First-principles data

r2SCAN+rVV10 gives SrNi(CN)$_{4}$·5H$_{2}$O (C2/m, No. 12) an isochoric heat capacity (50 K) of 85 J/(mol K), an isochoric heat capacity (100 K) of 180 J/(mol K), an isochoric heat capacity (200 K) of 302 J/(mol K), an isochoric heat capacity (298 K) of 370 J/(mol K), an isochoric heat capacity (600 K) of 455 J/(mol K) and an isochoric heat capacity (1000 K) of 510 J/(mol K).
r2SCAN gives ordered Ga$_{0.5}$Al$_{0.5}$Sb (Pmm2, No. 25) a lowest optical phonon at the zone centre (negative if imaginary) of 47.65 cm⁻¹, a mean linear thermal expansion coefficient at 300 K of 5.331 10⁻⁶/K, a mean Grüneisen parameter at 300 K of 0.663, a heat capacity at constant pressure at 300 K of 46.60 J/(mol K) and an entropy at 298.15 K of 70.60 J/(mol K).
r2SCAN+rVV10 predicts that Rb4LiCe3Te8 (R-3m) has an energy above hull of 75 meV/atom, a cohesive energy of 3.80 eV/atom, a states at Fermi level of 0.70 per eV per atom, an unenhanced Sommerfeld coefficient of 26.4 mJ/(mol K²), a density of 4.90 g/cm³ and a formation energy with spin-orbit coupling of -1.421 eV/atom.
r2SCAN gives BaAgAu$_{2}$Ga (I-4m2, No. 119) an energy above hull of 68 meV/atom, a cohesive energy of 3.41 eV/atom, a states at Fermi level of 0.38 per eV per atom, an unenhanced Sommerfeld coefficient of 4.45 mJ/(mol K²), a density of 9.87 g/cm³ and a formation energy with spin-orbit coupling of -0.497 eV/atom.
When LaNiO3 (R-3c) is measured, the Sommerfeld coefficient is 11.7 mJ/(mol K²) (on a single crystal). PBEsol+DMFT predicts that LaNiO3 (Imma) (-4.5% biaxial strain in the (001) plane, other dimensions held) has an electronic heat capacity coefficient γ of 7.055 mJ/(mol K²).
PBEsol+DMFT at 600 K with a fixed double counting predicts that ZrTiMn4 (F-43m) (double counting: fixed, bands: pbesol, kelvin: 600) has a magnetic ions' share of the states at the poorer edge of the gap by DMFT, taken as 0 if there is no gap or a wide band sets it of 0.00 % and an electronic heat capacity coefficient by DMFT of 47.4 mJ/(mol K²).
r2SCAN predicts that K$_{3}$Eu(PO$_{4}$)$_{2}$ (P2$_{1}$/m, No. 11) has an isochoric heat capacity (50 K) of 60 J/(mol K), an isochoric heat capacity (100 K) of 139 J/(mol K), an isochoric heat capacity (200 K) of 213 J/(mol K), an isochoric heat capacity (298 K) of 255 J/(mol K), an isochoric heat capacity (600 K) of 312 J/(mol K) and an isochoric heat capacity (1000 K) of 335 J/(mol K).
PBEsol+DMFT predicts that BaFePtP$_{2}$ (F222, No. 22) (-1.5% [110] uniaxial strain) has an electronic heat capacity coefficient γ of 24.255 mJ/(mol K²).
PBEsol+DMFT gives AgCoB (P4/nmm) an electronic heat capacity coefficient γ of 2.706 mJ/(mol K²).
r2SCAN+rVV10 gives Tl3MnSe4 (I-43m) an energy above hull of 111 meV/atom, a cohesive energy of 3.08 eV/atom, a states at Fermi level of 0.21 per eV per atom, an unenhanced Sommerfeld coefficient of 4.00 mJ/(mol K²), a density of 7.28 g/cm³ and a formation energy with spin-orbit coupling of -0.364 eV/atom.
r2SCAN predicts that LaIrPdAs$_{2}$ (P4/nmm, No. 129) has an energy above hull of 0.0 meV/atom, a cohesive energy of 5.20 eV/atom, a states at Fermi level of 0.38 per eV per atom, an unenhanced Sommerfeld coefficient of 4.50 mJ/(mol K²), a density of 10.13 g/cm³ and a formation energy with spin-orbit coupling of -1.014 eV/atom.
PBEsol+DMFT gives a 2D form of WMo$_{2}$O$_{8}$ (P-3m1, No. 164) (2L) an electronic heat capacity coefficient γ of 7.55 mJ/(mol K²).
PBEsol+DMFT gives Rh$_{8}$Ir (I4/mmm, No. 139) (at p = 4 GPa) an electronic heat capacity coefficient γ of 29.655 mJ/(mol K²).
r2SCAN gives LaRhPtP2 (P4/nmm) an energy above hull of 71 meV/atom, a cohesive energy of 5.55 eV/atom, a states at Fermi level of 0.38 per eV per atom, an unenhanced Sommerfeld coefficient of 4.55 mJ/(mol K²), a density of 9.44 g/cm³ and a formation energy with spin-orbit coupling of -1.177 eV/atom.
r2SCAN, quasi-harmonic to first order, at constant pressure, with the electrons' part, if any gives MgTi$_{4}$N$_{5}$ (I4/m, No. 87) a heat capacity at constant pressure at 300 K by r2SCAN of 186 J/(mol K).
r2SCAN predicts that La$_{2}$Ni$_{2}$GeP (P-6m2, No. 187) has an energy above hull of 16 meV/atom, a cohesive energy of 5.08 eV/atom, a states at Fermi level of 0.50 per eV per atom, an unenhanced Sommerfeld coefficient of 7.08 mJ/(mol K²) and a density of 6.84 g/cm³.
As measured, Sb2Te2S (R-3m) has a standard entropy of 200.2 J/(mol K) (298 K, EMF of concentration cells). r2SCAN+rVV10, harmonic gives Sb$_{2}$Te$_{2}$S (R-3m, No. 166) a ratio of the lowest phonon gap's upper edge to its lower (1 if there is no gap) by r2SCAN of 1, a zero-point energy by r2SCAN of 19.7 meV per atom and a vibrational entropy at 298 K by r2SCAN of 225.0 J/(mol K).
PBEsol+DMFT gives Ti$_{3}$IrCo$_{2}$ (P-3m1, No. 164) an electronic heat capacity coefficient γ of 39.108 mJ/(mol K²).
r2SCAN gives Pd$_{6}$Au$_{2}$Sb (C2/m, No. 12) an energy above hull of 65 meV/atom, a cohesive energy of 3.96 eV/atom, a states at Fermi level of 0.54 per eV per atom, an unenhanced Sommerfeld coefficient of 11.52 mJ/(mol K²), a density of 13.19 g/cm³ and a formation energy with spin-orbit coupling of -0.186 eV/atom.
r2SCAN predicts that CaMg$_{2}$Zn$_{9}$ (R-3m, No. 166) has an energy above hull of 0.0 meV/atom, a cohesive energy of 1.78 eV/atom, a states at Fermi level of 0.27 per eV per atom, an unenhanced Sommerfeld coefficient of 7.7 mJ/(mol K²) and a density of 5.69 g/cm³.
r2SCAN+rVV10, harmonic gives SrPt$_{2}$Cd$_{4}$ (P4$_{2}$/mnm, No. 136) a highest phonon by r2SCAN with dispersion forces of 179 cm⁻¹, a vibrational entropy at 298 K by r2SCAN with dispersion forces of 318.5 J/(mol K), a frequency of the most imaginary phonon by r2SCAN with dispersion forces (negative, or 0 if there is none) of 0 cm⁻¹, a root-mean-square displacement of Pt along one axis at 0 K by r2SCAN with dispersion forces of 0.0357 Å, a mean force constant of Pt by r2SCAN of 112 N/m and a root-mean-square displacement of Pt along one axis at 298 K by r2SCAN of 0.104 Å.
r2SCAN predicts that Mn$_{6}$Ga$_{3}$C$_{2}$N (C2/m, No. 12) has an energy above hull of 66 meV/atom, a cohesive energy of 4.20 eV/atom, a states at Fermi level of 0.36 per eV per atom, an unenhanced Sommerfeld coefficient of 10.2 mJ/(mol K²) and a density of 6.84 g/cm³.
r2SCAN predicts that AgSbO$_{3}$ (C2/m, No. 12) has an isochoric heat capacity (50 K) of 25.0 J/(mol K), an isochoric heat capacity (100 K) of 47.0 J/(mol K), an isochoric heat capacity (200 K) of 78.0 J/(mol K), an isochoric heat capacity (298 K) of 96.5 J/(mol K), an isochoric heat capacity (600 K) of 116.0 J/(mol K) and an isochoric heat capacity (1000 K) of 121.5 J/(mol K).
PBEsol+DMFT predicts that Ti$_{2}$InN (P6$_{3}$/mmc, No. 194) has an electronic heat capacity coefficient γ of 7.344 mJ/(mol K²).
r2SCAN predicts that ZnV2O6 (Pbcn) has a vibrational entropy (50 K) of 6.3 J/(mol K), a vibrational entropy (100 K) of 30.6 J/(mol K), a vibrational entropy (200 K) of 94.5 J/(mol K), a vibrational entropy (298 K) of 152.1 J/(mol K), a vibrational entropy (600 K) of 282.6 J/(mol K) and a vibrational entropy (1000 K) of 390.6 J/(mol K).
r2SCAN predicts that Zn$_{4}$Ga (C2/m, No. 12) has an energy above hull of 47 meV/atom, a cohesive energy of 1.70 eV/atom, a states at Fermi level of 0.23 per eV per atom, an unenhanced Sommerfeld coefficient of 2.75 mJ/(mol K²) and a density of 7.17 g/cm³.
r2SCAN predicts that LaNiP glass (atomic ratio La:Ni:P = 50:44:6) (remark: a learned potential made the glass) has a vibrational entropy at 300 K of 5.53 k_B per atom and a zero-point energy of 19.6 meV/atom.
PBEsol+DMFT predicts that Ti$_{2}$ZnGe (I4/mmm, No. 139) has an electronic heat capacity coefficient γ of 9.704 mJ/(mol K²).
In the lab, InTe (I4/mcm) shows a heat capacity of 50.68 J/(mol K) (298.15 K, adiabatic calorimetry). r2SCAN+rVV10 gives InTe (R-3m, No. 166) an isochoric heat capacity (50 K) of 26.0 J/(mol K), an isochoric heat capacity (100 K) of 40.0 J/(mol K), an isochoric heat capacity (200 K) of 47.0 J/(mol K), an isochoric heat capacity (298 K) of 48.6 J/(mol K), an isochoric heat capacity (600 K) of 49.6 J/(mol K) and an isochoric heat capacity (1000 K) of 49.8 J/(mol K).
Experiment gives ThN (Fm-3m) a Sommerfeld coefficient of 3.1 mJ/(mol K²) and a superconducting temperature of 3.2 K. Eliashberg theory (on r2SCAN's linear response, with PBEsol's spin-orbit correction) predicts that NaCl-type ThN has a Sommerfeld coefficient γ in r2SCAN, with any correction for spin-orbit coupling of 4.42 mJ/(mol K²), a superconducting temperature by anisotropic Eliashberg theory in r2SCAN, with any correction for spin-orbit coupling of 9.1 K, an electron-phonon coupling λ of 0.80, a superconducting temperature by isotropic Eliashberg theory of 8.3 K, a spread of the superconducting gap over the Fermi surface in r2SCAN, with any correction for spin-orbit coupling of 35 % and a London penetration depth without defects of 39 nm.
PBEsol+DMFT predicts that a (0001)-oriented film of Ti$_{6}$Bi$_{2}$N (film thickness ~14 Å, plane indexed on the ordered lattice) has an electronic heat capacity coefficient γ of 43.848 mJ/(mol K²).
r2SCAN predicts that Ta$_{4}$NbMo$_{3}$ (Pmmm, No. 47) has an energy above hull of 23 meV/atom, a cohesive energy of 7.03 eV/atom, a states at Fermi level of 0.92 per eV per atom, an unenhanced Sommerfeld coefficient of 17.44 mJ/(mol K²), a density of 13.52 g/cm³ and a formation energy with spin-orbit coupling of -0.145 eV/atom.